First-principles data

Crystal & Symmetry & System & Theory & net magnetic moment μ [μ_B/atom] & experiment \\
\hline
SrSb$_{4}$Se$_{4}$ & P$\bar{3}$m1, #164 & - & vdW-DF-cx & 0.00 & - \\
MnNi$_{31}$O$_{32}$ & P2/m, #10 & - & r2SCAN+U & 0.05 & - \\
Zr$_{2}$Sc$_{2}$Ba$_{4}$O$_{11}$ & P4/mmm, #123 & - & r²SCAN & 0.00 & - \\
MgAg$_{2}$SiSe$_{4}$ & I$\bar{4}$2m, #121 & - & r2SCAN+rVV10 & 0.00 & - \\
pyrochlore V$_{2}$Lu$_{2}$O$_{7}$ & Fd$\bar{3}$m, #227 & uniaxial ε_[110] = +2.4%, ε$_{⊥}$ = 0 & r2SCAN+D3(BJ) & 0.18 & V2Lu2O7 (Fd-3m): net moment 0.176 μB/atom (at 5 K, by magnetisation measurements, on a polycrystal) \\
ScY$_{6}$La & P4/mmm, #123 & - & r²SCAN & 0.00 & - \\
BiTiH & P4/nmm, #129 & - & r2SCAN+rVV10 & 0.04 & - \\
CoSe & F-43m & - & r²SCAN & 0.00 & - \\